DFT results

r2SCAN predicts that Cs2PdPt3O6 (R-3m) has a principal EFG component V_zz at the Cs site of -16.7 ×10²¹ V/m², an electric field gradient asymmetry η at the cesium nucleus of 0.00, a Cs quadrupolar coupling constant C_Q (absolute value) of 1.39 MHz, a highest ν_NQR(Cs) of 0.297 MHz, a principal EFG component V_zz at the O site of -5.76 ×10²¹ V/m² and an electric field gradient asymmetry η at the oxygen nucleus of 0.44. r2SCAN predicts that BaYGa3O7 (Cmm2) has a ΔE_f of -2.66 eV/atom. r2SCAN gives Y2ScRhGa3Sn2 (Amm2) a mean atoms-in-molecules (AIM) basin volume for Y of 16.4 Å3, a mean atoms-in-molecules (AIM) basin volume for Sc of 12.5 Å3, a mean atoms-in-molecules (AIM) basin volume for Rh of 22.6 Å3, a mean atoms-in-molecules (AIM) basin volume for Ga of 19.0 Å3 and a mean atoms-in-molecules (AIM) basin volume for Sn of 31.9 Å3. r2SCAN+U gives Bi2NiZrO6 (P21/c) a Ni quadrupolar coupling constant C_Q (absolute value) of 4.12 MHz, a highest ν_NQR(Ni) of 2.16 MHz, a principal EFG component V_zz at the Zr site of 1.71 ×10²¹ V/m², an electric field gradient asymmetry η at the zirconium nucleus of 0.85, a Zr quadrupolar coupling constant C_Q (absolute value) of 7.27 MHz and a highest ν_NQR(Zr) of 1.97 MHz. r2SCAN gives ScZrCuGa (F-43m) a plasma frequency of 2.66 eV, an rms electron group velocity at E_F of 3.34 ×10⁵ m/s, a ρ_0 × λ of 25.5 ×10⁻¹⁶ Ω m² and a spin polarisation of the current of -80 %. r2SCAN+rVV10 predicts that NbS2Br2 (C2/m) has a G of 15.6 GPa, a modulus of elasticity in tension of 39.1 GPa, a Poisson coefficient of 0.26, a ρ of 4.33 g/cm³, an inverse volume compressibility of 21.6 GPa and a universal anisotropy index A^U of 5.1. PBEsol gives a (100) film of SrS3 (about 13 Å thick) an E_vac − E_VBM of 5.28 eV. HSE06 gives Co2P2O7 (C2/m) a mean atomic volume of 10.9 A^3/atom. In the lab, it shows a volume of 11.36 Å³/atom (298 K, diffraction). HSE06 predicts that the silicon–lanthanum complex (Si_Zr–La_Zr) in m-zirconia has a binding energy E_b (energy cost of separating the pair) for La_Zr^- + Si_Zr^+ -> (La_Zr–Si_Zr)^0 of 1.06 eV and a binding energy E_b (energy cost of separating the pair) for La_Zr^- + Si_Zr^0 -> (La_Zr–Si_Zr)^- of 0.68 eV. r2SCAN+rVV10 predicts that amorphous 60.3B2O3-27.6SiO2-12.1Al2O3 (mol%) (remark: a learned potential made the glass; the cells have voids) has a mass density of 2.02 g/cm³. r2SCAN gives PtAu2Sn2Sb2 (C2/m) a computed E_g^SOC of 0.00 eV. HSE06 predicts that TlMoHBr6 (C2) has a magnitude of the largest Mo magnetic moment within atomic spheres of 2.08 Bohr magnetons and a magnitude of the largest Tl magnetic moment within atomic spheres of 0.18 Bohr magnetons. HSE12s predicts that BiIn3Sb2Te9 (Cm) has a computed direct band gap of 0.579 eV. PBEsol+DMFT predicts that Ti2NbP (Cmcm) has a maximum long-time d-shell magnetic moment in the paramagnetic phase of 0.132 Bohr magnetons, a max. d-shell μ_inst of 1.731 Bohr magnetons and a ratio of the quasiparticle effective mass to the band mass of 1.162. r2SCAN predicts that Rb2NpO2F4 (C2/m) has a mean atomic volume of 17.9 A^3/atom. r2SCAN+rVV10 predicts that Cs2U2TiS6 (C2/m) has a magnetic moment on the uranium atom of 2.17 Bohr magnetons and a magnetic moment on the titanium atom of 0.93 Bohr magnetons.